First-principles data

Sr2GeSe4 [P21/m]
functional: r2SCAN+rVV10
mean atomic volume: 28.1 Å3/atom
experiment: Sr2GeSe4 (Ama2): volume = 28.70 Å³/atom (diffraction)

Rh2Cu2Zn [R-3m]
functional: HSE06
computed VBM–CBM gap: 0.00 eV

RbTl2ZnCl5 (rubidium thallium zinc chloride) [I4/mcm]
functional: r2SCAN+rVV10
enthalpy of formation: -1.58 eV atom⁻¹

FeNi12Si3 [P4/mmm]
functional: r²SCAN
elastic modulus c11: 340 GPa
elastic modulus c12: 170 GPa
elastic modulus c13: 182 GPa
elastic modulus c33: 334 GPa
elastic modulus c44: 147 GPa
elastic modulus c66: 144 GPa

monoclinic lanthanum vanadate, vanadium vacancy (Vac_V), at the defect's most favorable μ limit
functional: r2SCAN with HSE06 band edges
formation energy (charge -3, Fermi level at VBM): 13.20 eV
formation energy (charge -4, Fermi level at VBM): 17.26 eV
formation energy (charge -5, Fermi level at VBM): 20.08 eV

Zr4Sn2CN(11-20) slab [P-3m1], 8.3 Å thick layer
functional: r2SCAN+rVV10+SOC
E_vac − EF: 3.53 eV

SrSe2F10(4 0 -1) slab [C2/c], top layer half a layer of F, then SeF, F, F, half a layer of F, Sr, 2 F, F, F, SeF, SeF, F, F, 2 F and Sr, from the bulk band edges
functional: r2SCAN+rVV10
surface ionization potential: 8.30 eV

BaCu2(AsO4)2 [P-1]
functional: HSE06
maximum absolute site-projected moment within Cu spheres: 0.75 μB